Computed values

crystal & symmetry & system & theory & result & experiment \\
\hline
C₁₁H₁₀BrF₃N₂O₃S & No. 2 & - & r²SCAN+rVV10 & computed electronic band gap 3.81 eV & - \\
CaYCuTe₃ & No. 11 & (010) surface, 4.2 Å film & PET-OMAD-S+D3(BJ) (machine-learned potential) & surface formation energy 0.80 J m⁻² & - \\
NaLa₂TlSe₃S & No. 1 & - & HSE06 & cell volume per atom 30.2 Å³/atom & - \\
CsRb₂SbSe₄ & No. 82 & - & r²SCAN+rVV10 & hull distance 106 meV per atom; crystal binding energy relative to isolated atoms 2.95 eV per atom; ρ 3.68 g/cm^3; formation energy E_f calculated with spin–orbit coupling (SOC) -0.942 eV per atom & - \\
NaYGeCl₆ & No. 163 & - & r²SCAN+rVV10 & EFG tensor eigenvalue Vzz for Ge 0.50 ×10²¹ V/m²; ηQ(Ge) 0.00; absolute value of the nuclear quadrupole coupling constant of germanium 2.38 MHz; highest NQR transition frequency for Ge 0.397 MHz; EFG tensor eigenvalue Vzz for Cl -6.59 ×10²¹ V/m²; ηQ(Cl) 0.71 & - \\
CeMoBO₆ & No. 14 & - & r²SCAN+U shifted to the HSE06 gap & zero-frequency electronic refractive index 1.98; ion-clamped dielectric constant 3.94; n at 589 nm 2.03; long-wavelength refractive-index anisotropy 0.022; Δn(589 nm) 0.027; Abbe number Vd 29 & - \\
manganese phosphorus triselenide (MnPSe₃) & No. 148 & - & r²SCAN+D4 & m_spin(Mn) 4.39 μB & ordered moment 4.74 μB (for Mn, 4.2 K, neutron powder diffraction) \\
NiMn2N2 & I4/mmm & - & r²SCAN & μ0M 0.032 T; electron spin polarisation at εF 0.0 % & - \\
SrGa₂Al₃ & No. 12 & - & r²SCAN & cell volume per atom 20.7 Å³/atom & - \\
ScCo₂Ga₂ & No. 139 & - & r²SCAN & cell volume per atom 14.8 Å³/atom & - \\
Rb2IClF6 & P1 & - & r²SCAN & electron effective mass for density of states calculations 10 m₀; conduction-band effective DOS at 300 K 8.2e+20 cm^-3; ΔE to next CB 0.27 eV; hole mass 12 m₀; density of states effective mass of holes 16 m₀; valence-band effective DOS at 300 K 1.6e+21 cm^-3 & - \\
rhombohedral BaTiO₃(112̄0) on a tetragonal Si₃Ge(112) [diamond structure (110)] substrate & - & - & r²SCAN+rVV10 & shortest interatomic distance across the interface 1.69 angstrom & - \\